Simulation summary

r2SCAN meta-GGA predicts that ErPtSi (Pnma) has a field gradient Vzz (Si) of 2.52 ×10²¹ V/m² and a field gradient's asymmetry (Si) of 0.14.
r2SCAN meta-GGA predicts that ZrAu9 (C2/m) has a colour CIELAB (L*) of 81, a colour CIELAB (a*) of 1, a colour CIELAB (b*) of 1 and a colour CIELAB (C*) of 2.
r2SCAN meta-GGA gives a neutral O-site vacancy (VO) in kanonaite (MnAlSiO5) a change of the net moment by a vacancy of 0.00 μB.
WC predicts that Ba2MgO3 (P-3m1) has a calculated smallest direct gap of 2.291 eV.
r2SCAN with HSE06 band edges gives N on Si's site in Ir3Si5 (P21/c) (site 4e at 0.45 0.22 0.31) a unpaired electrons (charge -1) of 0.00, a unpaired electrons (charge -2) of 1 and a unpaired electrons (charge -3) of 0.00.
r2SCAN shifted to the HSE06 gap gives KCuZnF6 (Imma) a refractive index at long wavelengths of 1.66, an electronic permittivity of 2.74, a refractive index at 589 nm of 1.76, a birefringence at long wavelengths of 0.029, a birefringence at 589 nm of 0.033 and an onset of direct absorption at 1 per μm of 2.84 eV.
rVV10 predicts that a sheet of Hf3VS4Se4 (Pm) (2 layers) has a cleavage energy of 0.44 J/m2.
r2SCAN meta-GGA gives ScIrZn2 (Pmmn) a resistivity times mean free path along worst axis of 16.9 ×10⁻¹⁶ Ω m².
r2SCAN meta-GGA predicts that Zr2GeO2 (P-3m1) has an energy of formation of -2.37 eV/atom.
r2SCAN meta-GGA gives Zn3Hg5S8 (Pm) an energy of formation of -0.47 eV/atom.
r2SCAN meta-GGA gives WFe5Ir6 (Immm) a volume of 13.6 Å³/atom.
r2SCAN + spin-orbit coupling gives hole carriers in NbRhGe (F-43m) (remark: The undoped crystal's own electrons and holes change the coefficient by 10 μV/K or more up to 10¹⁹ per cm³ at 900 K, and the second set's often at heavier doping and lower temperature too. Those values hang on the gap, and on giving electrons and holes the same relaxation time. HSE06 gives these bands a gap of 1.33 eV) a highest power factor over relaxation time (300 K) of 42 ×10¹⁰ W/(m K² s), a highest power factor over relaxation time (600 K) of 120 ×10¹⁰ W/(m K² s) and a highest power factor over relaxation time (900 K) of 180 ×10¹⁰ W/(m K² s).
rVV10 gives C16H12N2O8PtS4 (P-1) (at 6 GPa) a volume of 9.4 Å³/atom. Experiment gives C16H12N2O8PtS4 (P-1) at ambient pressure a volume of 11.49 Å³/atom (173 K, diffraction).
r2SCAN meta-GGA predicts that Ba3Zn4Ga2 (C2/m) has a states at the Fermi level per eV per atom of its element (Ba 5d) of 0.95, a states at the Fermi level per eV per atom of its element (Zn 3d) of 0.012, a states at the Fermi level per eV per atom of its element (Ga 4s) of 0.030 and a states at the Fermi level per eV per atom of its element (Ga 4p) of 1.26.
r2SCAN+rVV10 predicts that Hf3GeO8 (I-42m) has a bulk modulus of 235 GPa.
r2SCAN meta-GGA gives Ba2Pd6SnSb (C2/m) a unscreened plasma energy of free electrons of 2.72 eV, a least unscreened plasma energy over polarisations of 2.20 eV, a lowest plasmon of 10.00 eV, a sunlight absorbed by an opaque piece of 48 %, a daylight through a 10 nm film of 29 % and a width of hyperbolic range of 0.00 eV.
r2SCAN meta-GGA gives ScHf4Zn5 (P4/mmm) a field gradient Vzz (Sc) of -1.33 ×10²¹ V/m², a field gradient's asymmetry (Sc) of 0.00, a quadrupole coupling size (Sc) of 7.06 MHz and a highest NQR line (Sc) of 1.51 MHz.
r2SCAN meta-GGA gives CuCoSnS4 (Imma) a gap slope with pressure of 0.1 meV/GPa, a calculated gap slope with log volume of -0.01 eV, a calculated least direct gap slope with log volume of -1.25 eV and a hydrostatic bulk modulus of 95.8 GPa.
r2SCAN+U predicts that Pb3FeF9·H2O (P-1) has a distance to the next valence band of its spin of 0.02 eV.
r2SCAN+U gives NaCrV2O7 (C2) a field gradient Vzz (Na) of 1.65 ×10²¹ V/m², a field gradient's asymmetry (Na) of 0.55, a quadrupole coupling size (Na) of 4.15 MHz, a highest NQR line (Na) of 2.17 MHz, a field gradient Vzz (Cr) of -0.81 ×10²¹ V/m² and a field gradient's asymmetry (Cr) of 0.25.
r2SCAN+rVV10 gives FeP2(001) deposited on SiO2(101) [P41212], coincidence cell 3 a shortest distance across of 1.64 Å.
r2SCAN meta-GGA predicts that La2PtCuAu (P21/m) has a width of hyperbolic range of 0.00 eV and a mean interband ε2 from 800 to 2500 nm of 40.
r2SCAN meta-GGA gives the ScTi2PtN(100) surface (I4/mcm) (5.7 Å thick film) a density of states within about 0.2 eV of the Fermi level of 0.724 states/eV per atom.
GW (G0W0@r2SCAN) gives ZnSnAsP (I212121) (+2.4% strain applied along the [100] axis) a calculated band gap of 1.04 eV.
r2SCAN meta-GGA predicts that BaCa2Ag6 (P6/mmm) has a quadrupole coupling size (Ca) of 0.392 MHz, a highest NQR line (Ca) of 0.084 MHz, a field gradient Vzz (Ag) of 7.55 ×10²¹ V/m² and a field gradient's asymmetry (Ag) of 0.71.
r2SCAN+rVV10 with HSE06 band edges gives the MgO(100)/OsP2(101) interface a valence offset (film less substrate) of -2.21 eV and a conduction offset (film less substrate) of 3.10 eV.
r2SCAN meta-GGA predicts that NaTl2Rh3O8 (R3m) has a field gradient Vzz (Na) of -0.29 ×10²¹ V/m², a field gradient's asymmetry (Na) of 0.00, a quadrupole coupling size (Na) of 0.736 MHz, a highest NQR line (Na) of 0.368 MHz, a field gradient Vzz (Rh) of 5.58 ×10²¹ V/m² and a field gradient's asymmetry (Rh) of 0.61.
r2SCAN+rVV10 predicts that I4/mmm HfH2(101) on I4/mmm TiGa3(112) has a work of separation of 2.35 J/m², a shortest distance across of 1.96 Å and a contact potential of -0.23 eV.
r2SCAN meta-GGA gives HfNiRhZn (I-4m2) a unscreened plasma energy of free electrons of 4.88 eV, a least unscreened plasma energy over polarisations of 2.82 eV, a lowest plasmon of 14.60 eV, a plasmonic quality −ε1/ε2 at 633 nm of 0.06, a sunlight absorbed by an opaque piece of 42 % and a daylight through a 10 nm film of 28 %.
r2SCAN+rVV10 gives Sn4As6P (Cc) an electrons per atom (filled shells, Sn 5s) of 1.5, a band centre from the Fermi level (filled shells, Sn 5s) of -7.52 eV, an electrons per atom (filled shells, Sn 5p) of 2.2, a band centre from the Fermi level (filled shells, Sn 5p) of -4.31 eV, an electrons per atom (filled shells, As 4s) of 1.7 and a band centre from the Fermi level (filled shells, As 4s) of -10.98 eV.
DFT (PBEsol) predicts that ThNF (R-3m) (+0.75% biaxial strain in the (0001) plane) (remark: without LO-TO splitting) has a top optical phonon of 564 cm-1.
PET-MAD-S 1.6 (machine-learned potential) predicts that WC-type ZrSe (P-6m2) has a lowest optical phonon at the zone centre (negative if imaginary) of 223.7 cm⁻¹.